First-principles data

formula, space group, case, method, remark, result, observed
orthorhombic Pb2CeS4, No. 55, -, r2SCAN+rVV10, -, ΔHf -1.22 eV/atom, -
orthorhombic ZnSiN2, Pna21, "neutral N vacancy, site 4a at 0.06 0.6 0.35, N-rich", r2SCAN, -, ΔEf without atomic relaxation 5.78 eV; ΔM_net 1 μB, -
Rb2HgO2, I4/mmm, electrons, HSE06 + spin-orbit coupling, -, Seebeck coefficient at room temperature and a carrier concentration of 1e+18 cm⁻³ -630 uV/K; Seebeck coefficient at room temperature and a carrier concentration of 1e+19 cm⁻³ -432 uV/K; Seebeck coefficient at room temperature and a carrier concentration of 1e+20 cm⁻³ -239 uV/K; Seebeck coefficient at room temperature and a carrier concentration of 1e+21 cm⁻³ -72 uV/K, -
cubic Ta3Al, No. 223, -, r2SCAN, -, nearest-neighbour Ta–Ta distance 2.59 angstrom; Ta–Al nearest-neighbor distance 2.90 angstrom, -
monoclinic C8H18N2O4, No. 12, -, HSE06, -, theoretical Eg 6.74 eV, -
tetragonal AgGaGeS4, No. 82, Ga_Ge, r2SCAN with HSE06 band edges, further charges may be stable, number of unpaired electrons per defect of charge 0 1; number of unpaired electrons per defect of charge -1 0.00, -
tetragonal Rb3AgI2, No. 139, -, r2SCAN+rVV10, -, main component Vzz of the EFG tensor at Ag 0.24 ×10²¹ V/m²; quadrupole asymmetry parameter for silver 0.00; main component Vzz of the EFG tensor at I 0.43 ×10²¹ V/m²; quadrupole asymmetry parameter for iodine 0.00; absolute value of the nuclear quadrupole coupling constant of iodine 7.23 MHz; max. NQR freq. (I) 2.17 MHz, -
YVxAl1−xO3 (x = 0.875), No. 62, random substitutional alloy, r2SCAN+U, -, mean nearest-neighbour V–O distance 2.02 angstrom; mean nearest-neighbour Al–O distance 1.94 angstrom, -
NiIrS4, P21/c, -, r2SCAN, -, elastic modulus c46 -0.2 GPa, -
tetragonal CsLiCoSe2, No. 119, -, r2SCAN, -, avg. spin mag. moment per Co (own + induced) 2.8 μB, -
orthorhombic KFe2S3, No. 63, -, r2SCAN + spin-orbit coupling, -, magnetic anisotropy constant K 0.10 MJ/m³; magnetic anisotropy ΔE 0.044 meV per magnetic atom, -
Mg7Bi, Fm-3m, -, r2SCAN, -, unscreened Drude plasma energy 5.88 eV; ħω of the lowest plasmon 11.43 eV; LSPR quality factor −ε′/ε″ (λ = 633 nm) 0.80; opaque-surface solar absorptance α_sol 21 %; visible transmittance T_vis at a film thickness of 10 nm 14 %; average interband dielectric loss factor ε″ over the 800–2500 nm band 58, -
rhombohedral ScInO3, No. 148, N_O, r2SCAN with HSE06 band edges, further charges may be stable, zero-phonon line energy E_ZPL for capture of an electron by the defect with charge 0 2.55 eV; lattice relaxation energy for electron capture by the 0 charge state 0.90 eV; mean phonon energy ħω for electron capture at q = 0 55 meV; lower bound to the Huang-Rhys S factor for electron capture at a centre in charge state 0 16.3; emission maximum assuming radiative electron capture by a center of charge 0 1.65 eV, -
monoclinic Ce8CoS17, No. 12, -, r2SCAN, -, mean Bader charge on cerium atoms 1.96 e; mean Bader charge on cobalt atoms 0.89 e; mean Bader charge on sulfur atoms -0.97 e, -
Tl3Bi2CrTe6, C2/m, -, r2SCAN+rVV10, -, Js 0.090 T; DOS spin polarization at EF 50 %, -
InSnTe, R-3m, at 600 K, r2SCAN+rVV10, -, median heat-carrier speed in the least thermally conductive direction 1.1 km s⁻¹; median relaxation time of heat-carrying phonons along the lowest-κ direction 58 ps, -
Heusler Ru2MnGa, -, -, HSE06, -, volume 13.4 Å^3/atom, -
Ba3Au4, -, "(010)-oriented film, ~12 Å thick, outermost Au replaced by Ag", PBEsol, -, mean nearest-neighbor separation 3.004 angstrom; vertical distance between the top and bottom atoms 9.389 angstrom; substituent–host NN distance in the slab 2.806 angstrom, -
monoclinic Ba3Sr3Ir3Al2Ga, No. 8, -, LDA, -, electronic DOS in a window of about ±0.4 eV centered on the Fermi energy 0.772 states/eV per atom, -
Mg31NiO32, Pm-3m, at 300 K, r2SCAN+U, -, third-order anharmonic force in classically sampled thermal configurations as a percent of the harmonic force 12; 4ph percentage of the scattering rate of heat-carrying modes 4, -
cubic Cr3AlC, No. 221, -, r2SCAN, -, mean Bader charge on chromium atoms 0.53 e; mean Bader charge on aluminum atoms 0.33 e; mean Bader charge on carbon atoms -1.91 e, -
tetragonal Fe2MnSi, No. 123, -, r2SCAN, -, density of states at the Fermi energy 0.30 per eV per atom, -
Sn(100)/MoO2(010) stack, -, -, r2SCAN+rVV10, -, work of separation W_sep 0.65 J m-2; work of adhesion Wad (at most 2γ_metal) 0.65 J m-2; contact angle θ 85 °; interfacial distance 2.21 angstrom, -
tetragonal Ca3EuMn2O8, No. 99, -, r2SCAN+U, -, "unscreened plasma frequency 2.50 eV; root-mean-square Fermi velocity 2.24 ×10⁵ m/s; bulk resistivity × electron mean free path 42.7 ×10⁻¹⁶ Ω m²; ħω_p,min 0.03 eV; largest principal value of ωp 3.06 eV; ρ0λ along the best axis 28.5 ×10⁻¹⁶ Ω m²", -
triclinic C6H20CuN4O6, No. 2, -, r2SCAN+rVV10, -, average atomic basin volume of nitrogen from Bader analysis 12.9 Å^3; average atomic basin volume of hydrogen from Bader analysis 4.3 Å^3; average atomic basin volume of copper from Bader analysis 10.4 Å^3; average atomic basin volume of carbon from Bader analysis 7.0 Å^3; average atomic basin volume of oxygen from Bader analysis 16.8 Å^3, -
triclinic C11H16ClN3O6S2, No. 2, -, r2SCAN+rVV10, -, volume 9.7 Å^3/atom, -
tetragonal ScPt2Ni, No. 123, -, optPBE-vdW, -, softest optical mode frequency at q = 0 (negative if unstable) 101.7 cm^-1, -
tetragonal MgTiIn2, No. 123, -, r2SCAN, -, net magnetization 0.00 Bohr magnetons per atom, -
triclinic VW3(PO4)6, No. 1, -, r2SCAN+U, -, elastic modulus c45 2.8 GPa; elastic modulus c46 5.1 GPa; elastic modulus c56 9.0 GPa, -
monoclinic C6H4N2Se, No. 14, at 3 gigapascals, r2SCAN+rVV10, -, volume 10.2 Å^3/atom, "C6H4N2Se (P21/c) at ambient pressure: volume 12.63 Å³/atom (291 K, diffraction)"
CaAuGa2, Cmcm, -, r2SCAN, -, nearest-neighbour Ga–Ga distance 2.62 angstrom; Au–Ga nearest-neighbor distance 2.72 angstrom; Ca–Au nearest-neighbor distance 3.01 angstrom, -
orthorhombic MgCa2S3, No. 71, -, PBEsol, -, bulk modulus K 66 GPa, -